Calculated properties

crystal; space group; case; method; remark; computed bandgap energy [eV]; observed
K3BeF5; I4/mcm; -; DFT-PBEsol; -; 6.41; -
Mo4Rh2AlNi; P4/mmm; -; hybrid DFT (HSE06); -; 0.00; -
PbRhO3; Pnma; -; DFT-PBEsol; -; 0.00; -
MgGa; C2/m; -; LAK; -; 0.00; -
InGaSSe; -; sheet, +0.75% biaxial strain in its plane; HSE06@PBE; -; 2.45; -
Cd5Hg2STe6; Cm; -; DFT (r2SCAN); -; 0.57; -
ZrCoAl5; P4/mmm; -; HSE12s+SOC; -; 0.00; -
ZrBe4C3; R-3m; -; hybrid DFT (HSE06); -; 0.00; -
Mg2Zn7InSbTeO16; C2221; -; hybrid DFT (HSE06); -; 3.11; -
Ce2Ac2O7; Fd-3m; -; hybrid DFT (HSE06); -; 4.06; -
L12 Pt3In; -; uniaxial ε_[111] = +2.25%, ε⊥ = 0; hybrid DFT (HSE06); -; 0.00; unstrained Pt3In (Cu3Au type, Pm-3m): band gap = 0 eV (a metal, no gap)
Rb2Bi2NpS6; C2/m; -; hybrid DFT (HSE06); -; 2.31; -
chalcopyrite LiInTe2; I-42d; -; PBE0; -; 2.93; band gap = 1.5 eV (tetragonal, direct)
Ba4Ga4AlSi3; I-42m; -; DFT (r2SCAN); -; 0.00; -
RaNaAgSiS4; C2; -; MS-B86bl; -; 2.38; -
Tl2UPuBr8; P2/m; -; hybrid DFT (HSE06); -; 1.67; -
NaGeSb; P63mc; -; hybrid DFT (HSE06); -; 0.48; -
K2Zn3SiAs4; C222; -; hybrid DFT (HSE06); -; 0.97; -
ZrNb2B6; P6/mmm; -; DFT (r2SCAN); -; 0.00; -
SrY2Se4; Pnma; -; r2SCAN+rVV10; -; 1.78; -
AlGaWO6; P-31c; -; hybrid DFT (HSE06); -; 3.80; -
V2Cr6Mn; C2/m; -; DFT (r2SCAN); -; 0.00; -
Pb2Y2ZnW2O12; R-3; +1% biaxial strain parallel to (0001); TASK; -; 3.43; -
MgZnGe2As4; I-4; lattice parameters set to MgZnSi2As4 values; hybrid DFT (HSE06); -; 1.36; -
Li2CaGeO4; I-42m; -; hybrid DFT (HSE06); -; 6.18; -
Tl2Te3; Cc; geometry: r2SCAN-rVV10; evGW0; -; 0.79; Tl2Te3 (C2/c): band gap = 0.68 eV
MgZnHgO3; P2/m; [001] axis strained uniaxially by +2%; DFT-PBEsol; doubtful: two programs disagree under PBEsol; 0.97; -
SrNi2IrGa4; R-3m; -; DFT (r2SCAN); -; 0.00; -
RhPt6Ge; Fm-3m; -; DFT (r2SCAN); -; 0.00; -
Ti3O2NF3; Cmmm; -; DFT (r2SCAN); -; 0.00; -
SrAgTe2; I4/mmm; -; r2SCAN+rVV10; -; 0.00; -
BaTiN2; P4/nmm; -; hybrid DFT (HSE06); -; 1.72; -